Computed values

Calculations on AlNi₄Ru₂Ge₅ (I4/mmm) with r2SCAN yield a unit-cell parameter a of 4.230 Å, a lattice constant c of 17.07 Å, a density of 8.992 g/cm3 and a mean NN distance of 2.525 Å.

With r²SCAN+rVV10, we obtain for Ag₂Se₃ (R3̄m) (NM calculation) a ΔH_f of -0.05 eV/atom.

Calculations on half-Heusler MgCuSb (F-43m) with PBEsol+SOC yield an electron–phonon mass-enhancement parameter λ of 0.13, a relative contribution of the three lowest phonon branches to λ of 60 %, a superconducting T_c of 0.00 K, an anisotropic superconducting transition temperature of 0.00 K, a renormalized Sommerfeld coefficient γ_0(1 + λ_ep) of 1.1 mJ/(K² mol of formula units) and an electronic density of states N(E_F) for both spin directions of 0.14 per eV per atom.

Calculations on BeK₂O₂ (P2₁/c) with r2SCAN yield a density of 2.49 g/cm3, an energy above the lowest-energy combination of other phases of 1 meV/atom and a cohesive energy of 4.24 eV/atom.

With LDA, we obtain for Al₃Ga₅Se₅S₃ (P3m1) (+0.75% strain applied along the [11̄00] axis) a calculated VBM–CBM gap of 1.10 eV.

With r2SCAN, we obtain for KNa11 (P6/mmm) a K 3p orbital occupancy per atom of 6.0 and a DOS-weighted average of E − E_F over occupied K 3p states of -16.18 eV.

Calculations on Nd5O4(TeO3)2Cl3 (C2/m) with r2SCAN yield an electron effective mass of 1.20 m_0.

Calculations on yttrium(III) fluoride (YF₃) (Pm3̄m) with HSE06 yield a calculated E_g (direct) of 9.69 eV and a calculated fundamental gap including spin–orbit effects of 9.25 eV.

With r²SCAN+rVV10, we obtain for NbTa₂Te₂ (I4/mmm) an elastic shear modulus of 33 GPa and a Young's modulus E of 85 GPa.

Calculations on Al₄Ta₂C₅ (R3̄m) with r2SCAN yield a Ta-5d N(E_F) per eV per Ta atom of 0.37, an Al-3p N(E_F) per eV per Al atom of 0.004 and a C-2p N(E_F) per eV per C atom of 0.11.

Calculations on Fe₂CaSi₂B (P4/mmm) with r2SCAN yield an average Bader volume of Ca of 12.3 Å3, an average Bader volume of Fe of 11.9 Å3, an average Bader volume of Si of 18.2 Å3 and an average Bader volume of B of 10.1 Å3.

With r2SCAN, we obtain for CdRb₂O₂ (Pbcn) a pressure derivative of the band gap of 64.2 meV/GPa, a calculated band-gap deformation potential dE_g/d ln V of -2.73 eV, a calculated change in the smallest direct energy gap per unit volumetric strain of -2.26 eV and an inverse volume compressibility of 42.5 GPa.

With r²SCAN+D3(BJ), we obtain for δ-Sb₂Te (-0.8% strain applied along the [11̄00] axis) an atomic volume of 31.7 Å3/atom.

With r2SCAN, we obtain for Ga₁₀NiNd₃ (Pmmm) (remark: metallic, and in good metals electrons carry most of the heat) a Pugh ratio (K/G) of 1.46, a longitudinal elastic wave velocity (v_l) of 4.76 km s⁻¹, a transverse sound velocity of 2.85 km s⁻¹, an average sound velocity of 3.15 km s⁻¹, a T_D of 349 K and a minimum lattice contribution to the thermal conductivity of 0.80 W/mK.

Calculations on Bi₃Sc₅S (P6₃/mcm) with r2SCAN (remark: metallic, and in good metals electrons carry most of the heat) yield a Pugh ratio (K/G) of 1.75, a longitudinal elastic wave velocity (v_l) of 4.27 km s⁻¹, a transverse sound velocity of 2.43 km s⁻¹, an average sound velocity of 2.70 km s⁻¹, a T_D of 285 K and a minimum lattice contribution to the thermal conductivity of 0.64 W/mK.

With HSE06+SOC, we obtain for electrons in the conduction band of Pt₄SrP₆ (C2/c) a (S²σ/τ)_max at T = 300 K of 5.9 ×10¹⁰ W/(m K² s), a (S²σ/τ)_max at T = 600 K of 19 ×10¹⁰ W/(m K² s) and a (S²σ/τ)_max at T = 900 K of 33 ×10¹⁰ W/(m K² s).

With r²SCAN+rVV10, we obtain for the (10-11) surface of K3BrCl2 (P-3m1) a surface energy γ of 0.30 J m⁻².

Calculations on the K₂O(111) [Fm3̄m]/Ag₂SO₄(001) [Fddd] heterointerface with r²SCAN+rVV10 with HSE06 band edges yield a valence band step from Ag₂SO₄ to K₂O of 1.88 eV and a conduction band step from Ag₂SO₄ to K₂O of 1.93 eV.

With r²SCAN+rVV10, we obtain for amorphous Al65Y27Si8 oxynitride with 11% N (remark: a learned potential made the glass) a density of 3.726 g/cm3, an elastic modulus of 135.683 GPa, an average cation coordination number of 4.877, an average bond length of 1.981 Å and a formation energy of -3.152 eV/atom.

With HSE06, we obtain for Al₃RuNi (Cmcm) a calculated VBM–CBM gap of 0.00 eV.

Calculations on electrons in the conduction band of Nb₃YS₆ (P6₃/mcm) with r²SCAN+SOC (remark: The undoped crystal's own electrons and holes change the coefficient by 10 μV/K or more up to 10¹⁸ per cm³ at 600 K and up to 10¹⁹ at 900 K, and the second set's often at heavier doping and lower temperature too. Those values hang on the gap, and on giving electrons and holes the same relaxation time. r2SCAN usually makes a gap too narrow. HSE06 gives these bands a gap of 0.85 eV) yield a Seebeck coefficient (1e+18 cm⁻³ doping, 600 K) of -470 uV/K, a Seebeck coefficient (1e+19 cm⁻³ doping, 600 K) of -391 uV/K and a Seebeck coefficient (1e+20 cm⁻³ doping, 600 K) of -202 uV/K.

Calculations on VMgN₂ (R3̄m) with SCAN+rVV10 yield a net magnetic moment μ of 0.24 μB/atom.

With r2SCAN, we obtain for Mg4NiIn (Immm) a C_abs/V of a small sphere in water (400–700 nm) of 10 μm²/μm³ and a C_abs/V of a small sphere in water (700–1350 nm) of 2.5 μm²/μm³.

With r2SCAN, we obtain for Au₄PdSc (C2/m) a C11 of 208 GPa, a C12 of 123 GPa, a C13 of 120 GPa, a C22 of 208 GPa, a C23 of 105 GPa and a C33 of 237 GPa.

Calculations on NiMoO4 (Cmcm) with HSE06 yield a maximum absolute site-projected moment within Ni spheres of 1.72 Bohr magnetons. In the lab, NiMoO4 (C2/m) shows an ordered moment of 1.45 μB (for Ni, 1.5 K, neutron powder diffraction).

Calculations on Ta5AlSi2 (I4/mcm) with r2SCAN yield an ε_2^inter(3 eV) of 15 and an ε_2^inter(5 eV) of 12.

Calculations on CoCaSi₂O₆ (C2/c) with r²SCAN+U yield an avg. spin mag. moment per Co (own + induced) of 3 Bohr magnetons.

With r²SCAN+rVV10, we obtain for RbLa2CuSe4 (Cmcm) a magnitude of the La quadrupole coupling constant of 5.80 MHz, a position of the highest-frequency peak in the lanthanum NQR spectrum of 1.24 MHz, an electric field gradient (EFG) V_zz at copper nuclei of -1.81 ×10²¹ V/m², an asymmetry parameter of the electric field gradient at Cu of 0.79, a magnitude of the Cu quadrupole coupling constant of 9.61 MHz and a position of the highest-frequency peak in the copper NQR spectrum of 5.28 MHz.

Calculations on single-layer antimonene contacted by HfTe₂ with r²SCAN+rVV10 yield an unrelaxed work of separation W_sep of 0.236 J m⁻², an interlayer spacing at the contact of 3.55 Å, a contact work function of 4.88 eV and a vacuum level shift on adding the 2D layer of -0.0312 eV.

Calculations on GdGeSbO6 (P312) with r2SCAN yield a depth of the other spin channel's band edge below the valence band maximum of 0.02 eV and a conduction band edge splitting ΔE_c between spin channels of 0.11 eV.

Calculations on a praseodymium atom occupying an erbium lattice site in HfEr₂S₅ (Pnma) (at the chemical potential limit most favorable to the defect) with r²SCAN with HSE06 band edges yield a formation energy at the VBM for charge state +2 of 0.97 eV and a formation energy at the VBM for charge state 0 of 0.04 eV.

With r²SCAN+U shifted to the HSE06 gap, we obtain for VNb₆Rb₂Cl₁₈ (R3̄) a calculated optical absorption onset relative to E_g of 0.01 eV, a direct optical absorption onset E_onset at 10 μm⁻¹ of 1.61 eV, an absorption coefficient at 589 nm from direct transitions of 2.6 per μm and a maximum theoretical PV efficiency for a 0.5-micrometer-thick absorber (direct absorption only) of 23.5 %.